hexagonal Ba3InCl3F6 (P63/m), at 300 K | r2SCAN | median phonon mean free path for heat conduction 23 nm | median group velocity of heat-carrying phonons 2.1 km s⁻¹ | median relaxation time of heat-carrying phonons 9.5 ps
rhombohedral LaAlO3 | HSE06 | calculated bandgap 5.31 eV [measured: band gap = 5.6 eV (single crystal, optical measurement)]
monoclinic Y3PtTe (P21/m) | r2SCAN+rVV10 | (ρλ)_max (worst transport axis) 62.9 ×10⁻¹⁶ Ω m²
triclinic Tl3SiTe3 (P-1) | r2SCAN+rVV10 | shortest Si–Si bond length 2.34 Å | NN Si–Te separation 2.50 Å | NN Tl–Te separation 3.29 Å
MgCoO3 (P-1) | r2SCAN+U | bulk modulus K 184 GPa
BaAgTaSe4 (P21/m) | r2SCAN+rVV10 | electron DOS effective mass 5.3 m_e | effective density of states at the conduction band edge at 300 K 3e+20 cm^-3 | energy separation to the next conduction band 0.00 eV | hole mass 1.3 m_e | hole DOS mass m_dh 1.7 m_e | VB effective density of states at 300 K 5.4e+19 cm^-3
orthorhombic CuAlTeSe(011) surface (I212121) | r2SCAN+rVV10 | γ_surf 0.51 J/m^2
monoclinic ordered Mg0.5Zn0.5Se0.75Te0.25 (Cm), neutral magnesium vacancy (site 1 of 2), 32-atom cell | MVS (remark: doubtful: the moment doesn't fit the electron count, so bands are partly filled on this k-mesh) | calculated max. energy gap near E_F 2.574 eV | calculated E_gap (HOMO-LUMO) 0.000 eV
rhombohedral Ba3MgUS6 (R-3c), at 600 K | r2SCAN+rVV10 | percentage ratio of third-order to harmonic forces under classical thermal sampling 24 | 4ph percentage of the scattering rate of heat-carrying modes 7 | percent of lattice heat conduction due to interband phonon tunneling 22
bixbyite Sc2O3 | AM05 | bulk modulus K 176 GPa [measured: bulk modulus = 189 GPa (powder, equation of state)]
monoclinic Co3IrGe4 (C2/m) | MACE-MPA-0 (machine-learned potential) | formation energy -0.21 eV per atom
cubic Sr3Ta4O12 (Im-3) | PBEsol + SOC | electron-phonon coupling parameter λ_ep 0.21 | percentage of the electron-phonon coupling constant λ from the three lowest branches 8 % | superconducting T_c 0.00 K | superconducting critical temperature T_c (anisotropic calculation) 0.00 K | phonon-enhanced Sommerfeld coefficient 9.7 mJ/(K² mol of formula units) | total density of states at E_F (spin up + spin down) 0.18 per eV per atom
Li2NiBr5 (Cm), +0.8% biaxial strain in the (010) plane | HSE06 | highest spin moment of any atom 0.997 μB
trigonal YHf2P3 (P-3m1) | r2SCAN | mean Bader charge on yttrium atoms 1.78 e | mean Bader charge on hafnium atoms 1.83 e | mean Bader charge on phosphorus atoms -1.81 e
monoclinic Na2TlInS4 (P2/m) | r2SCAN + SOC | hole-band spin splitting 0.00 meV | spin-splitting coefficient α_VB 0.00 eV Å | energy separation of the spin-split conduction bands 0.00 meV | conduction band spin splitting parameter α_c 0.00 eV Å
orthorhombic Ca2LaMg2 (Cmcm) | r2SCAN | Ca 3d projected DOS at the Fermi level (states/eV per Ca atom) 0.63 | La 5d projected DOS at the Fermi level (states/eV per La atom) 1.31 | La 4f projected DOS at the Fermi level (states/eV per La atom) 0.12
monoclinic MgBeS2 (Cm) | r2SCAN (remark: signs depend on the cell's orientation) | linear electro-optic coefficient r42 -0.79 pm/V | linear electro-optic coefficient r23 -0.57 pm/V | linear electro-optic coefficient r11 0.41 pm/V | linear electro-optic coefficient r62 -0.26 pm/V | linear electro-optic coefficient r53 -0.16 pm/V | linear electro-optic coefficient r33 -0.14 pm/V
trigonal YSc2As3 (P-3m1) | HSE06 | calculated bandgap 0.00 eV
tetragonal Pd5InAs (P4/mmm) | r2SCAN | plasma energy ħω_p 3.3 eV | rms Fermi velocity √⟨v_F²⟩ 0.67 ×10⁶ m/s | total density of states at E_F (spin up + spin down) 0.15 per eV per atom | electron-phonon coupling parameter λ_ep 0.11 | λ_tr 0.12 | phonon energy ħω where cumulative λ_tr(ω) reaches λ_tr/2 13 meV
trigonal KSrBiI6 (P312), on the lattice of KCaBiI6 | HSE06 | calculated E_g (direct) 3.706 eV
R-3c ScBO3(10-11) on P21 Te2O5(001) | r2SCAN+rVV10 with HSE06 band edges | valence band offset E_v(ScBO3) − E_v(Te2O5) -0.130 eV | conduction band offset E_c(ScBO3) − E_c(Te2O5) 2.85 eV
Si, zinc interstitial migration, q = +2 | RPA+ on HSE06's orbitals | migration energy E_m for 3D transport 0.42 eV
orthorhombic Cs2Ag2HfS4 (C222) | r2SCAN+rVV10 | energy separation ΔE to the next valence band 0.18 eV
rhombohedral Ag4GeP10 (R3m) | r2SCAN | volume-specific absorption cross-section σ_abs/V of a small sphere in H₂O (400–700 nm) 6.5 μm²/μm³ | volume-specific absorption cross-section σ_abs/V of a small sphere in H₂O (700–1350 nm) 2.2 μm²/μm³
RbSnPS4 (P21/m) | HSE06 | calculated bandgap 2.43 eV
tetragonal CoPt5Sb (P4/mmm) | r2SCAN | magnetization M 0.00 Bohr magnetons per atom
orthorhombic TaIrSi (Pnma) | HSE06 + SOC | undoped thermopower at 300 K with ∇T along c 2 μV/K | undoped thermopower at 600 K with ∇T along c 2 μV/K | undoped thermopower at 900 K with ∇T along c 3 μV/K
tetragonal BaMgRh2N2 (P4/mmm) | PET-OMAD-S (machine-learned potential) | lowest q = 0 optical phonon frequency ν_opt (minus sign if imaginary) -88.51 cm⁻¹
tetragonal Cu2MoSe4 (I-42m), at 600 K | r2SCAN+rVV10 | phonon frequency below which 50% of the heat is carried 42 cm⁻¹ | phonon frequency below which 90% of the heat is carried 90 cm⁻¹
triclinic Ti2Ta4Nb (P-1), neutral antisite tantalum on the titanium sublattice, 35-atom cell | r2SCAN+SOC | density of states within about 0.4 eV of the Fermi energy 1.325 states/eV per atom
NaZnAsO4 (P63) | r2SCAN | electron DOS effective mass 0.42 m_e | effective density of states at the conduction band edge at 300 K 6.8e+18 cm^-3 | energy separation to the next conduction band 1.80 eV | hole mass 8.9 m_e | hole DOS mass m_dh 14 m_e | VB effective density of states at 300 K 1.3e+21 cm^-3
orthorhombic C3H9F6N3O2V2 (P2221) | r2SCAN+U+rVV10 shifted to the HSE06 gap | threshold energy for direct absorption of 1 per micrometer 4.49 eV | calculated onset–gap separation (E_onset − E_gap) 0.10 eV | threshold energy for direct absorption of 10 per micrometer 5.77 eV | α at 589 nm (direct transitions only) 0.00 per μm | ideal PCE at 0.5 μm absorber thickness (direct transitions only) 0.0 %